| formula | space group | case | expt. | method | remark | theoretical minimum vertical band gap [eV] |
|---|---|---|---|---|---|---|
| TiZr3SSe7 | P3m1 | - | - | HSEsol | - | 0.826 |
| trigonal K2Rb3CsAs2 | P3m1 | at 1 GPa | - | HISS | - | 1.009 |
| Ca2MgSe3 | P-3m1 | on the lattice of Ca2MgS3 | - | WC | - | 2.785 |
| 3R-molybdenum ditelluride | - | at 6 GPa | MoTe2 (P63/mmc): smallest direct gap = 1.06 eV (roughly, as the A exciton's energy, at an unstated temperature, by spectroscopic ellipsometry, on exfoliated multilayer flakes) | DFT-HSE06 | - | 1.651 |
| orthorhombic ordered Sc0.2Al0.8N | Immm | - | Sc0.2Al0.8N (wurtzite, P63mc): band gap = 5.4 eV (film, optical absorption) | LAK | - | 2.795 |
| CH8AsN3O4 | P21/c | at 4 GPa | - | DFT (LDA) | - | 4.571 |
| BeCd2ZnTe4 | R3m | +2% biaxial strain in the (0001) plane | - | DFT (LDA) | - | 0.776 |
| Ga5Al3P5As3 | P3m1 | on the lattice of In5Al3P5As3 | - | DFT-r2SCAN | - | 0.838 |
| tetragonal Li2RbCsTe2 | P4mm | - | - | DFT-r2SCAN | - | 2.814 |
| tetragonal SnCl2F | I4/mmm | at 6 GPa | - | DFT-HSE06 | - | 2.591 |
| monoclinic Ga2BNP2 | Cm | - | - | DD-PBE0 | - | 1.355 |
| Mg2HgO3 | I4/mmm | - | - | DFT-HSE06 | doubtful | 2.547 |